Pb3BiCuSnTe6 (space group P6_3, no. 173) by PBEsol => E_f -0.19 eV/atom
Zr5Pb3Ge (space group P63/mcm) by r²SCAN => magnetic moment per atom 0.00 μB per atom
ScRu (space group Pm-3m, no. 221), fixed TiRu cell by PET-MAD-S 1.6 (machine-learned potential) => longitudinal wave velocity of the polycrystalline aggregate 6.231 km s⁻¹, shear sound speed (polycrystalline) 3.102 km s⁻¹, elastic-constant Debye temperature TD 424.7 K
MgZnS2 (space group P-4m2, no. 115) by LDA => elastic-constant Debye temperature TD 348.5 K
KAuTe (space group Pmma) by HSE06 => theoretical bandgap energy 1.35 eV
marcasite-type FeSe2 (space group Pnnm) by PBE0 (remark: doubtful: the step to a band edge, which was taken from another method's bands, may not hold here) => theoretical lowest direct bandgap 2.757 eV
Zr3RhO (space group Cmcm, no. 63) by PBEsol => magnetic moment per atom 0.00 μB per atom
W (space group Im-3m) by r²SCAN => volume per atom 15.9 Å^3/atom [lab value: volume = 15.85 Å³/atom (diffraction)]
NiP8 (space group Cm, no. 8) by r²SCAN+rVV10 => E_f -0.10 eV/atom
Rb2FeO3 (space group Ama2, no. 40) by r²SCAN+U => D_calc 3.98 g/cc, energy relative to competing phases 57 meV per atom
CsI (space group P6_3/mmc, no. 194) by r²SCAN => E_f -1.71 eV/atom [lab value: CsI (Pm-3m): formation enthalpy = -346.6 kJ/mol (298.15 K, evaluated thermochemical data)]
Sc7NCl12 (space group R-3) by r²SCAN+rVV10 (remark: the magnetic order is undecided) => magnetic moment per atom 0.00 μB per atom
C (space group R-3m, no. 166), 2D slab, number of layers: 1 by rev-vdW-DF2 => cleavage energy Ecl 0.33 J m⁻²
baddeleyite-type TiO2 (space group P21/c) by r²SCAN => high-frequency dielectric constant ε∞ 6.94 [lab value: TiO2 (rutile, P42/mnm): electronic permittivity = 7.33 (low temperature)]
Si: silicon with 3 Ag and 1 H added, structure fe2a3a by PBEsol => ΔE vs. initial structure -1.79 eV
Cr3V3O10 (space group P-1, no. 2) by r²SCAN+U => maximum atomic magnetic moment μ_max 2.44 μ_B, magnetization 0.00 T, energy of the lowest non-ferromagnetic order relative to the ferromagnetic state -2.5 meV per magnetic atom